First-principles data

crystal  space group  case  theory  remark  result  expt.
ordered LaMg0.2Zn0.8  No. 123  -  r²SCAN  -  unscreened Drude ħω_p 3.55 eV; smallest eigenvalue of the unscreened plasma frequency tensor 2.90 eV; lowest plasmon excitation energy 11.56 eV; −ε1/ε2 at 633 nm 0.24; opaque-surface solar absorptance α_sol 37 %; luminous transmittance of a 10 nm thick film 22 %  -
Ta5Nb4V  P4/mmm  -  r²SCAN  -  DOS(EF) 1.22 per eV per atom  -
Li2TiN2  No. 164  neutral v(Ti), 45-atom cell, from the pure elements  SevenNet-0 (machine-learned potential)  -  energy of formation 6.69 eV  -
BaIr4Be4  No. 86  -  r²SCAN  -  shear modulus 62 GPa; E 163 GPa  -
La2PtSe  No. 166  -  rev-vdW-DF2  -  bulk modulus B0 69 GPa  -
Pt2CrSe6  No. 12  at 600 K  r2SCAN+rVV10  metallic, and in good metals electrons carry most of the heat; the lattice part leaves out scattering by electrons, so may be too high  κL ∥ a (within one 100 nm grain) 0.62 W/(m K); lattice thermal conductivity along the b axis within a single 100 nm grain 6.8 W/(m K); grain-interior phonon thermal conductivity parallel to c at 100 nm grain size 2.0 W/(m K)  -
Hf4Rh12P  Im-3m  -  r²SCAN  -  ⟨V_Bader⟩(Hf) 12.3 Å^3; ⟨V_Bader⟩(Rh) 16.4 Å^3; ⟨V_Bader⟩(P) 9.5 Å^3  -
TlAgTe  No. 62  F(Te)  r2SCAN+rVV10 with HSE06 band edges  -  (+1/-1) CTL above the VBM 0.51 eV; (+1/-1) CTL below the CBM 0.57 eV  -
Rh6Ga19  No. 12  -  revTPSS  -  magnetic moment per atom 0.00 μB per atom  -
In6Ga8Sn  No. 148  -  r²SCAN  -  ωp 6.83 eV; root mean square (RMS) electron velocity on the Fermi surface 10.1 ×10⁵ m/s; ρ·λ 11.5 ×10⁻¹⁶ Ω m²; ωp,min 6.66 eV; maximum plasma energy ħω_p 6.91 eV; electrical resistivity times electron mean free path (ρ·λ) for transport along the best axis 11.3 ×10⁻¹⁶ Ω m²  -
D024 ZrPd3  -  -  HSE06+D3  -  ΔHf -1.01 eV/atom  formation enthalpy = -337.6 kJ/mol, or -0.8747 eV/atom (powder, direct synthesis calorimetry)
SnReS2Se2  No. 164  -  MVS  -  DOS within ~0.2 eV of EF 0.132 states/eV per atom; spin polarization ratio near the Fermi energy 29.83 %; maximum local spin moment 2.429 Bohr magnetons  -
NiSnSb  Pmn21  -  r²SCAN  -  Bader partial charge averaged over Ni sites -0.43 e; Bader partial charge averaged over Sn sites 0.38 e; Bader partial charge averaged over Sb sites 0.05 e  -
BaAu3In  Cmcm  -  r²SCAN  -  real part of the dielectric function at 633 nm -12; ε2 at 633 nm 18  -
TiTa3Nb  No. 12  -  r²SCAN  -  shear modulus 50.0 GPa; E 137 GPa; ν 0.37; mass density 12.7 g/cc; bulk modulus (K) 176 GPa  -
Ag4Zn3Ga4  No. 47  -  r²SCAN  -  imaginary part of the interband dielectric function at 0.5 eV 147; imaginary part of the interband dielectric function at 0.75 eV 93; imaginary part of the interband dielectric function at 1 eV 57; imaginary part of the interband dielectric function at 1.25 eV 42; imaginary part of the interband dielectric function at 1.5 eV 29; imaginary part of the interband dielectric function at 2 eV 18  -